DFT results

Experimentally, HfO2 (phase not stated) at ambient pressure has a thermal conductivity of 1.14 W/(m K) (298 to 698 K), a thermal conductivity of 1.67 W/(m K) (311 K) and a thermal conductivity of 1.73 W/(m K) (ceramic, density 9.0 g/cm3). HfO2 in P42/nmc, No. 137 (5 GPa) was studied in r2SCAN meta-GGA, where its softest optical mode frequency at q = 0 (negative if unstable) equals 102.4 cm⁻¹, its isotropic average of the lattice thermal conductivity tensor at 300 K equals 6.094 W m⁻¹ K⁻¹, its 300 K lattice thermal conductivity (LTC) transverse to the c axis equals 6.585 W m⁻¹ K⁻¹, its κL,c(300 K) equals 5.111 W m⁻¹ K⁻¹ and its mean phonon thermal conductivity κph at 300 K, excluding phonon-isotope scattering equals 6.100 W m⁻¹ K⁻¹.

As measured, K2CdAu4S4 (Ibam) has a volume of 24.60 Å³/atom (diffraction). K2CdAu4S4 in Ibam, No. 72 was studied in r2SCAN meta-GGA, where its atomic volume equals 25.0 Å3/atom.

Within r2SCAN+rVV10, CaAg2Te2 in P-3m1, No. 164 is found to have a modulus of rigidity (G) of 16 GPa and an E of 44 GPa.

Within HSE06 hybrid DFT, GaAl2PSb2 in P3m1, No. 156 is found to have a calculated largest eigenvalue gap in the neighborhood of the Fermi level of 0.864 eV and a calculated E_LUMO − E_HOMO of 0.864 eV.

Sr2RuAlSe6 in Fm-3m, No. 225 was studied in WC, where its DOS within ~0.2 eV of EF equals 0.877 states/eV per atom, its degree of spin polarisation around EF equals 6.59 % and its largest local spin magnetic moment μ_spin equals 0.952 μ_B.

Sn substituting for In in Np2Pd2In in P4/mbm (1 in 6) was studied in rVV10 (remark: not the ground state; doubtful: it includes the strain energy of another functional's geometry), where its substitution energy equals -0.84 eV.

TaTe2 in Fmm2, No. 42 was studied in r2SCAN+rVV10, where its average Bader volume of Ta equals 16.1 Å³ and its average Bader volume of Te equals 33.9 Å³.

Within r2SCAN meta-GGA, Pd12PtCu3 in P4/mmm, No. 123 is found to have a saturation magnetisation μ_0M_s of 0.14 T and a spin polarisation at the Fermi level of -26 %.

C5H4Br2OS2 in C2/c, No. 15 (4 GPa) was studied in optB88-vdW, where its mh* (harmonic average over directions) equals 0.756 m₀.

LaSc2Cu in P4mm, No. 99 (using the LaY2Cu cell parameters) was studied in SevenNet-l3i5 (machine-learned potential), where its softest optical mode frequency at q = 0 (negative if unstable) equals 51.36 cm⁻¹.

Rb2CePuS4 in P2/m, No. 10 was studied in r2SCAN+rVV10, where its hull distance equals 0.0 meV atom⁻¹, its cohesive energy of the solid equals 4.79 eV/atom and its calculated density equals 4.89 g/cm³.

An O–Te defect pair (O_As–Te_As) in zinc-blende GaAs in F-43m, No. 216 was studied in r2SCAN meta-GGA (remark: the host may rearrange around O_As–Te_As(0); the host may rearrange around O_As(-1)), where its binding energy Eb (O_As (q = -1) + Te_As (q = +1) ⇌ (O_As-Te_As) (q = 0), isolated defects minus complex) equals 0.84 eV.

CaRh2Sn2 in I4/mmm, No. 139 was studied in r2SCAN meta-GGA, where its ρλ along the worst axis equals 22.8 ×10⁻¹⁶ Ω m².

BaAuSnTe3 in P21/m, No. 11 was studied in HSE06 hybrid DFT, where its calculated band gap in the presence of spin-orbit coupling equals 0.00 eV.

Within HSE06 hybrid DFT, CaCuAs2O7 in P21/c is found to have a maximum absolute local magnetic moment on Cu (atomic-sphere integration) of 0.78 μ_B.

Within r2SCAN meta-GGA, Zn on the Ga site in V2RhGa in I4/mmm, No. 139 (1 in every 8 substituted) is found to have a DOS within ~0.4 eV of EF of 0.684 states/eV per atom.